C4H6O2S4 in P-1 by DFT-HSE06 -> calculated minimum vertical gap between the valence and conduction bands 4.66 eV, calculated SOC-corrected band gap 4.60 eV
Rb₂BaPaS₄ in P2/m, monoclinic by DFT-HSE06 -> calculated minimum vertical gap between the valence and conduction bands 2.11 eV
TlAsH2Cl8 in P-1 by r2SCAN+rVV10 -> calculated minimum vertical gap between the valence and conduction bands 2.27 eV, calculated SOC-corrected band gap 2.06 eV
C₁₈H₂₀N₂S₂ in P-1, triclinic by DFT-HSE06 -> calculated minimum vertical gap between the valence and conduction bands 3.76 eV, calculated SOC-corrected band gap 3.55 eV
NaLiMn(CO3)(PO4) in P21 by DFT-HSE06 -> calculated minimum vertical gap between the valence and conduction bands 2.88 eV
Mg₂NbN₃ in Cmc2₁, orthorhombic by DFT-HSE06 -> calculated minimum vertical gap between the valence and conduction bands 3.96 eV, calculated SOC-corrected band gap 3.79 eV
Bi₂TeSe₂ in R-3m, rhombohedral by HSE06+D3 -> calculated minimum vertical gap between the valence and conduction bands 0.16 eV, calculated density 8.11 g/cm3, decomposition energy (negative if stable) 5 meV atom⁻¹; vs measured: Bi2TeSe2 (skippenite, R-3m): density = 7.94 g/cm³ (calculated from X-ray cell); Bi2TeSe2 (alloy, R-3m): band gap = 0.25 eV (ARPES at 10-80 K)
SnGeCl₄ in C2/m, monoclinic by DFT-HSE06 -> calculated minimum vertical gap between the valence and conduction bands 3.45 eV, calculated SOC-corrected band gap 3.17 eV, calculated direct band gap with SOC 3.42 eV